First-principles data

compound	space group	method	remark	result	lab value
Pb$_{2}$Ni$_{3}$O$_{8}$	C2/m, no. 12	r2SCAN+U	-	maximum magnetic moment on an individual atom 1.69 μ_B; magnetization 0.00 T; E(lowest non-FM order) − E(FM) -26 meV per magnetic atom	-
Re$_{2}$Ni$_{3}$Ir$_{4}$	P4/mmm, no. 123	DFT (r2SCAN)	-	maximum magnetic moment on an individual atom 0.72 μ_B; magnetization 0.09 T; Fermi-level spin polarization magnitude 3 %; E(lowest non-FM order) − E(FM) 8 meV per magnetic atom	-
Na$_{2}$AgI$_{4}$	P6$_{3}$/mmc, no. 194	DFT (r2SCAN)	the magnetic order is undecided	maximum magnetic moment on an individual atom 0.19 μ_B; magnetization 0.00 T; Fermi-level spin polarization magnitude 0.0 %; E(lowest non-FM order) − E(FM) -2 meV per magnetic atom	-
GdPt$_{6}$Tl	Fm-3m, no. 225	DFT (r2SCAN)	-	maximum magnetic moment on an individual atom 7.00 μ_B; magnetization 0.60 T; Fermi-level spin polarization magnitude 2 %; E(lowest non-FM order) − E(FM) 5 meV per magnetic atom	-
Li2Fe5S8	P1	DFT (r2SCAN)	-	maximum magnetic moment on an individual atom 3.42 μ_B; magnetization 0.15 T	-
SrCrF$_{4}$	P4/mmm, no. 123	r2SCAN+U	-	maximum magnetic moment on an individual atom 2.98 μ_B; magnetization 0.00 T; E(lowest non-FM order) − E(FM) -27 meV per magnetic atom	-
KY$_{2}$NiO$_{5}$	Immm, no. 71	r2SCAN+U	-	maximum magnetic moment on an individual atom 1.20 μ_B; magnetization 0.10 T; Fermi-level spin polarization magnitude 100 %; E(lowest non-FM order) − E(FM) 23 meV per magnetic atom	-
triclinic CuWO4	P-1	r2SCAN+rVV10	-	maximum magnetic moment on an individual atom 0.68 μ_B; magnetization 0.00 T; E(lowest non-FM order) − E(FM) -15 meV per magnetic atom	ordered moment = 0.67 μB (triclinic cuproscheelite, for Cu)